Task: give the experimental result for NaMoF6 (cubic, NaSbF6 type, Fm-3m, Z = 4, X-ray powder diffraction).
Answer: unit cell volume 541.3 Å³

Q: What unit cell volume has been measured for LiZnP (F-43m, 12 atoms per cell, powder)?
A: 190.7 Å³.

Q: What unit cell volume has been measured for Nd2Pb2O7 (Fd-3m, Z = 8, room-temperature powder XRD)?
A: 1272 Å³.

Q: What unit cell volume has been measured for CaCu2Si2 (I4/mmm, Z = 2)?
A: 163.2 Å³.

Task: give the experimental result for TlClO4 (F-43m, 24 atoms per cell, diffraction).
Answer: unit cell volume 440.7 Å³

Task: give the experimental result for HgBr (HgCl type, I4/mmm, 8 atoms per cell).
Answer: unit cell volume 241.5 Å³

Q: What unit cell volume has been measured for NaF (NaCl type, Fm-3m, 8 atoms per cell, derived from density with Avogadro number 6.2e23, from measured density)?
A: 97.34 Å³.

Task: give the experimental result for CaNi12B6 (R-3m, hexagonal axes, 57 atoms per cell, diffraction).
Answer: unit cell volume 582.3 Å³

Q: What unit cell volume has been measured for K2MnC6O16N8H12 (P-1, 45 atoms per cell, 163 K, diffraction)?
A: 480.1 Å³.

Q: What unit cell volume has been measured for V2Zr (hexagonal, P63/mmc, 12 atoms per cell, X-ray diffraction)?
A: 205.1 Å³.

Task: give the experimental result for CsErSiS4 (P212121, Z = 4, diffraction).
Answer: unit cell volume 742.2 Å³

Q: What unit cell volume has been measured for Eu2Ga3Ir (P63/mmc, Z = 2, 293 K, Guinier X-ray powder diffraction)?
A: 242.7 Å³.

Task: give the experimental result for Sr4I6O (P63mc, 22 atoms per cell, 150 K, diffraction).
Answer: unit cell volume 787 Å³

Task: give the experimental result for LiGa (NaTl type, Fd-3m, Z = 8).
Answer: unit cell volume 239.5 Å³

Task: give the experimental result for ZnHOF (Pnma, Z = 4, diffraction).
Answer: unit cell volume 150.1 Å³

Q: What unit cell volume has been measured for NdGe2Rh2 (I4/mmm, Z = 2, diffraction)?
A: 178.7 Å³.

Q: What unit cell volume has been measured for TaBO4 (I41/amd, Z = 4, diffraction)?
A: 211.8 Å³.

Q: What unit cell volume has been measured for TiO2 (anatase, I41/amd, Z = 4)?
A: 137.2 Å³.

Task: give the experimental result for CeFe4P12 (filled skutterudite, Im-3, 34 atoms per cell, X-ray diffraction).
Answer: unit cell volume 473.1 Å³

Q: What unit cell volume has been measured for Sr5Sb3 (Pnma, Z = 4, 130 K, diffraction)?
A: 1162 Å³.

Task: give the experimental result for ZnPdF6 (R-3, hexagonal axes, Z = 3, diffraction).
Answer: unit cell volume 290.5 Å³

Task: give the experimental result for WCo3 (Ni3Sn type (D0_19), P63/mmc, Z = 2, X-ray diffraction).
Answer: unit cell volume 94.13 Å³

Q: What unit cell volume has been measured for U(FeB3)2 (Immm, Z = 2, single crystal, single-crystal X-ray diffraction)?
A: 159.5 Å³.

Task: give the experimental result for Rb2CaH4 (I4/mmm, 14 atoms per cell, diffraction).
Answer: unit cell volume 300 Å³

Q: What unit cell volume has been measured for GaTi5Sb2 (tetragonal, I4/mcm, Z = 4)?
A: 603.3 Å³.

Task: give the experimental result for Rb2ZnBr4 (Pna21, Z = 4, diffraction).
Answer: unit cell volume 997.8 Å³

Q: What unit cell volume has been measured for Tc (hcp, P63/mmc, 2 atoms per cell, 298 K)?
A: 28.59 Å³.

Q: What unit cell volume has been measured for GaP (F-43m, 8 atoms per cell, 300 K)?
A: 161.9 Å³.

Task: give the experimental result for Er2B2Cl2O5 (Pbam, Z = 4, diffraction).
Answer: unit cell volume 785.6 Å³

Q: What unit cell volume has been measured for FeH12C2N2Cl4 (Pccn, 84 atoms per cell, 105 K, diffraction)?
A: 979.8 Å³.

Task: give the experimental result for Nb3Ge (A15, Pm-3n, Z = 2, neutron-irradiated to 3.4e19 n/cm2, order parameter 0.46).
Answer: unit cell volume 138.5 Å³

Task: give the experimental result for Be (c.p.h., P63/mmc, 2 atoms per cell, powder, 297 K, X-ray diffraction).
Answer: unit cell volume 16.22 Å³